SnFeZnF$_{6}$ (space group C2)
functional: r²SCAN+U and HSE06
maximum longitudinal piezoelectric coefficient e$_{33}$*: 1.38 C/m²
maximum longitudinal piezoelectric strain coefficient: 19.4 pC/N
maximum shear piezoelectric response d$_{shear}$: 40.1 pC/N
unsigned hydrostatic piezo coefficient d$_{h}$: 14.3 pC/N
effective g$_{33}$ along the optimum direction: 127 mV m/N
square of the maximum thickness-mode electromechanical coupling factor: 15.8 %

AuPd$_{6}$Ba$_{2}$B (space group R$\bar{3}$m)
functional: DFT-r2SCAN
magnitude of e²qQ/h at the Pd site: 120 MHz
Pd NQR frequency ν$_{NQR}$ (highest line): 35.2 MHz
(V$_{xx}$ − V$_{yy}$)/V$_{zz}$ at the B site: 0.00

RhPt2Cu8 (space group C2/m), neutral Cu vacancy (site 1 of 4), 33-atom cell
functional: DFT-PBEsol
density of states within about 0.4 eV of the Fermi energy: 0.615 states/eV per atom

Mn2Co2IrPtGa2 (space group P-4m2)
functional: DFT-r2SCAN
3d-projected electron count per Mn site in the occupied bands: 5.6
occupied Mn 3d band centre relative to E$_{F}$: -2.41 eV
3d-projected electron count per Co site in the occupied bands: 7.9
occupied Co 3d band centre relative to E$_{F}$: -1.72 eV
5d-projected electron count per Ir site in the occupied bands: 8.1
occupied Ir 5d band centre relative to E$_{F}$: -3.09 eV

ordered Sc$_{0.2}$Al$_{0.8}$N (space group I$\bar{4}$m2), Er$_\text{Sc}$, 1 in 5
functional: DFT-HSE06
remark: doubtful
calculated largest E$_{g}$ near the Fermi energy: 3.749 eV
observed: Sc0.2Al0.8N (alloy, P63mc): band gap 5.0 eV (film, absorption edge from spectroscopic ellipsometry)

TiPt2 (space group Immm), (013) surface
functional: DFT-r2SCAN
work function Φ: 4.83 eV

Si$_{5}$C$_{7}$ (space group Pmm2), As$_\text{Si}$ (site 4 of 5), 1 in 20
functional: DFT-r2SCAN
density of states within about 0.4 eV of the Fermi energy: 0.114 states/eV per atom

SnIrSr$_{5}$N$_{2}$ (space group P4/mmm)
functional: r²SCAN+rVV10
electric field gradient (EFG) V$_{zz}$ at tin nuclei: 4.23 ×10²¹ V/m²
(V$_{xx}$ − V$_{yy}$)/V$_{zz}$ at the Sn site: 0.00
electric field gradient (EFG) V$_{zz}$ at nitrogen nuclei: -2.75 ×10²¹ V/m²
(V$_{xx}$ − V$_{yy}$)/V$_{zz}$ at the N site: 0.00
magnitude of e²qQ/h at the N site: 1.36 MHz
N NQR frequency ν$_{NQR}$ (highest line): 1.02 MHz

Cd$_{4}$NO$_{3}$F$_{7}$ (40$\bar{1}$) (space group Cm)
functional: HSE06, as a correction to r²SCAN+rVV10
remark: a learned potential puts a cut that couldn't be used 0.30 J/m² lower
HSE06 depth of the valence band maximum below the vacuum level: 8.50 eV
EA (HSE06, most stable surface): 4.16 eV

HfZr3O8 (space group I-42m)
functional: DFT-r2SCAN
electron-phonon contribution to the band gap temperature coefficient at 300 K (fixed lattice): -0.58 meV/K
explicit (electron-phonon) part of the zero-point shift of E$_{g}$: -520 meV
vibrational correction to the static bandgap at 300 K without lattice expansion: -611 meV

Fm-3m NaBr(110) on P63mc CdS(11-20), fit 2
functional: r²SCAN+rVV10 with HSE06 band edges
valence-band offset (NaBr minus CdS): -1.17 eV
conduction-band offset (NaBr minus CdS): 1.98 eV

Ru$_{5}$VTa$_{6}$ (space group Cmmm)
functional: DFT-r2SCAN
magnetization: 0.031 T
spin polarization P at the Fermi energy: 21 %

Y4CS3 (space group Cmmm)
functional: DFT-r2SCAN
absorption cross section per unit volume of a small sphere in water from 400 to 700 nm: 21 μm²/μm³
absorption cross section per unit volume of a small sphere in water from 700 to 1350 nm: 21 μm²/μm³

SnGaAg (space group Fmmm)
functional: DFT-PBEsol
density of states within about 0.2 eV of the Fermi energy: 0.391 states/eV per atom
free-carrier plasma energy averaged over all directions: 7.152 eV
directionally averaged resistivity–mean free path product: 10.25 10⁻¹⁶ Ω m²

Rb2AgInCl6 (space group R-3)
functional: r²SCAN+rVV10
4p-projected electron count per Rb site in the occupied bands: 6.0
centroid of the occupied Rb 4p PDOS (E$_{VBM}$ = 0): -9.56 eV
4d-projected electron count per Ag site in the occupied bands: 9.9
centroid of the occupied Ag 4d PDOS (E$_{VBM}$ = 0): -1.87 eV
5s-projected electron count per In site in the occupied bands: 0.8
centroid of the occupied In 5s PDOS (E$_{VBM}$ = 0): -7.13 eV

WV$_{2}$Se$_{6}$ (space group C2/m)
functional: r²SCAN+rVV10
remark: metallic, and in good metals electrons carry most of the heat
Pugh's ratio B/G: 1.53
longitudinal wave velocity: 3.28 km/s
transverse sound velocity: 1.94 km/s
mean acoustic wave velocity: 2.15 km/s
Θ$_{D}$: 233 K
minimum lattice contribution to the thermal conductivity: 0.53 W m⁻¹ K⁻¹

amorphous La77Lu23 oxynitride with 14% N
functional: r²SCAN+rVV10
remark: a learned potential made the glass; this method failed its lab check; its conductivities tend to be low
thermal conductivity at 600 K from Allen-Feldman theory: 0.768 W m⁻¹ K⁻¹

VPdPt2 (space group P4/mmm)
functional: DFT-r2SCAN
CIELAB lightness L*: 86
a* value: -4
CIE b*: -1
CIELAB chroma C*: 5

Sc$_{17}$MgCu$_{18}$O$_{36}$ (space group P$\bar{3}$m1)
functional: r²SCANh
ΔH$_{f}$: -2.59 eV atom⁻¹

3R-niobium disulphide
functional: RPA@r²SCAN
ΔH$_{f}$: -1.23 eV atom⁻¹
observed: NbS2 (phase not stated): formation enthalpy -356 kJ/mol (298.15 K)

IrRhBaSi$_{2}$ (space group I$\bar{4}$m2)
functional: DFT-r2SCAN
worst-axis resistivity scaling figure of merit ρ$_{0}$ × λ: 36.2 ×10⁻¹⁶ Ω m²

Y3RhGa3Si2 (space group P-62m)
functional: SevenNet-0 (machine-learned potential)
ΔH$_{f}$: -0.79 eV atom⁻¹

Rh3Ag2Sb (space group P-3m1), +2.4% biaxial strain in the (0001) plane
functional: DFT (LDA)
density of states within about 0.2 eV of the Fermi energy: 0.969 states/eV per atom

Al$_{6}$ZrSc$_{2}$ (space group P6/mmm)
functional: DFT-r2SCAN
plasma frequency: 4.29 eV
rms electron group velocity at E$_{F}$: 6.46 ×10⁵ m/s
ρλ: 17.7 ×10⁻¹⁶ Ω m²
lowest Drude plasma frequency: 2.91 eV
ω$_{p}$,max: 6.18 eV
figure of merit ρλ along the optimal transport axis: 9.06 ×10⁻¹⁶ Ω m²